crystal	symmetry	case	method	volume [Å³ per atom]	experimental value
Sc2ZnZr	P4/mmm, #123	-	PET-MAD-S 1.6 (machine-learned potential)	21	-
indium metaphosphate (InP3O9)	P-1, #2	-	HSE	16	InP3O9 (Cc): volume = 13.12 Å³/atom (diffraction)
AgCoLa2	P2_1/m, #11	uniaxially strained by -1.5% along [010]	GGA-PBEsol	24	-
PbSe2Sn	P4/mmm, #123	-	GGA-PBEsol	27	-
AuFe4	I4/m, #87	-	r²SCAN	13	-
CuH6O6Sn	P-1, #2	-	r2SCAN+rVV10	8	-
Co2Cu5Al	R-3m	-0.75% uniaxial strain along [0001]	MACE-MPA-0 (machine-learned potential)	12	-
indium dihydride (InH2)	P1, #1	-	r2SCAN+rVV10	18	-
gold(I) sulfide (Au2S)	Pn-3m, #224	at 1 GPa	HSE	25	Au2S (Pn-3m) at ambient pressure: volume = 21.09 Å³/atom (diffraction)
SnTaNbO6	Cm	-	r²SCAN	15	-
ordered W0.75Mo0.25O3	I4mm, #107	at 3 GPa	CHGNet 0.3.0 (machine-learned potential)	14	-
Br6HfIn2	R-3, #148	-	r2SCAN+rVV10	32	-